Task: estimate the r2SCAN+rVV10 result for NaIrH₂Cl₈ in C2/m.
Answer: absolute value of the spin moment μS at the Ir site (SOC included) 0.70 μ_B

Q: What does vdW-DF-cx give for NaCeP₂Se₆ in P2₁/c?
A: The cell parameter a is 12.029 Å, the unit-cell edge length b is 7.655 Å, the unit cell dimension c is 11.602 Å and the β is 111.57 °.

Task: estimate the r2SCAN+rVV10 result for C6HF3N4 in P212121.
Answer: energy above the convex hull 300 meV/atom, cohesive energy (E_coh) 5.35 eV atom⁻¹ and calculated density 1.78 g/cc

Q: What does r2SCAN+rVV10 give for amorphous Sb30Si15Se55 (remark: a learned potential made the glass; its conductivities tend to be high)?
A: The amorphous limit of thermal conductivity (Cahill–Pohl) at 300 K is 0.27 W m-1 K-1, the Cahill-Pohl lower limit to the thermal conductivity at high T is 0.27 W m-1 K-1, the vL is 2.33 km/s and the transverse sound velocity is 1.27 km/s.

Task: estimate the r2SCAN result for Pr₄Si₂O₇Se₃ in I4₁/amd.
Answer: effective mass of electrons 1.70 mₑ

Task: estimate the r2SCAN result for the tantalum vanadium boride TaVB₄ in Immm.
Answer: real relative permittivity (n² − k²) at 633 nm -15 and ε2 at 633 nm 18

Task: estimate the r2SCAN+rVV10 result for C10H12Br4Cl2CuN2O in P-1.
Answer: net magnetization 0.0 Bohr magnetons per atom

Q: What does HSE06+BSE give for lanthanum lutetium oxide (LaLuO₃) in R3̄ (remark: doubtful)?
A: The ground-state direct-exciton binding energy is 0.554 eV, the spectral position of the lowest-energy bright exciton is 5.291 eV and the refractive index n at 589 nm with electron-hole interaction is 2.097.

Q: What does r2SCAN give for the radium neodymium beryllium oxide RaNd₂BeO₅ in I4/mcm?
A: The ΔHf is -3.2 eV atom⁻¹.

Q: What does r2SCAN give for Ir₇Zn intermetallic in Fm3̄m?
A: The bulk modulus B is 339 GPa.

Q: What does r2SCAN give for pseudobrookite-type Sc₂TiO₅?
A: The Fröhlich coupling constant α for holes is 2.94, the stabilisation energy of the hole polaron is 253 meV, the hole effective mass including the polaron correction is 3.0 mₑ and the average longitudinal optical (LO) phonon energy is 83 meV.

Task: estimate the PET-OMat-S (machine-learned potential) result for the vanadium zinc nitride V₂ZnN in R3̄m.
Answer: ΔHf -0.7 eV atom⁻¹

Q: What does r2SCAN give for the copper titanium niobium oxide Cu₃Ti₃NbO₁₂ in R3̄?
A: The principal component of the electric field gradient at the copper site is -14.5 ×10²¹ V/m², the quadrupole asymmetry parameter for copper is 0.01, the absolute value of the nuclear quadrupole coupling constant of copper is 77.1 MHz, the highest NQR transition frequency for Cu is 38.5 MHz, the principal component of the electric field gradient at the titanium site is 3.70 ×10²¹ V/m² and the quadrupole asymmetry parameter for titanium is 0.57.

Q: What does r2SCAN-L give for a Pb-on-Bi substitution in barium scandium bismuth oxide Ba₄ScBi₃O₁₂ in Im3̄m (1 of 6 replaced) (remark: doubtful: the cells may differ in a second way, such as a distortion that only some of them made, so their differences needn't come from the stated change)?
A: The electronic density of states near the Fermi level (within about 0.4 eV) is 0.115 states/eV per atom.

Experimentally, Pu2O2S (P-3m1) has a volume of 18.13 Å³/atom (diffraction).
Task: estimate the r2SCAN result for Pu2O2S in P-3m1.
Answer: volume per atom 18 A^3/atom

Task: estimate the r2SCAN result for the cesium rubidium cadmium fluoride Cs₂RbCd₂F₇ in I4/mmm.
Answer: hole eff. mass (ab plane) 1.4 mₑ

Task: estimate the r2SCAN result for the strontium platinum titanium oxide Sr₄PtTi₃O₁₂ in P4/m.
Answer: energy above the convex hull 0.0 meV/atom, cohesive energy (E_coh) 6.08 eV atom⁻¹, calculated density 6.10 g/cc and E_form (SOC) -3.033 eV atom⁻¹

Task: estimate the rVV10 result for PtAlF6 in C2/m.
Answer: frequency of the lowest Γ-point optical mode (negative values denote imaginary frequencies) 79.58 cm^-1

Task: estimate the r2SCAN+rVV10 shifted to the HSE06 gap result for the strontium calcium cadmium phosphide SrCaCdP₂ in Cmc2₁.
Answer: long-wavelength refractive index 2.87, high-frequency dielectric constant ε∞ 8.23, n(589 nm) 3.35, optical anisotropy Δn in the long-wavelength limit 0.070, birefringence at a wavelength of 589 nm 0.163 and direct absorption onset at α = 1 μm⁻¹ 1.98 eV

Q: What does r2SCAN give for a Ge-on-As substitution (site 1 of 2) in Ga₂Al₂As₃Sb in Cmm2 (1 of 12 replaced) (remark: doubtful)?
A: The substitutional energy is 1.5 eV.

As measured, SrFeO3 (Pm-3m) has a saturation moment per atom of 0.7 μB (in a saturating field, 4 K, pulsed-field magnetization along [111]).
Q: What does HISS give for cubic perovskite strontium ferrate(IV)?
A: The net magnetization is 0.8 Bohr magnetons per atom.

Task: estimate the PBEsol result for PdPt₂In₃ intermetallic in P3̄m1.
Answer: volume per atom 17 A^3/atom

Q: What does r2SCAN give for the nickel aluminum silicide Ni₆AlSi in P4/mmm?
A: The ΔHf is -0.4 eV atom⁻¹.

Task: estimate the r2SCANh result for La4Ni3O10 in Cmce.
Answer: spin magnetic moment of Ni 1.41 μ_B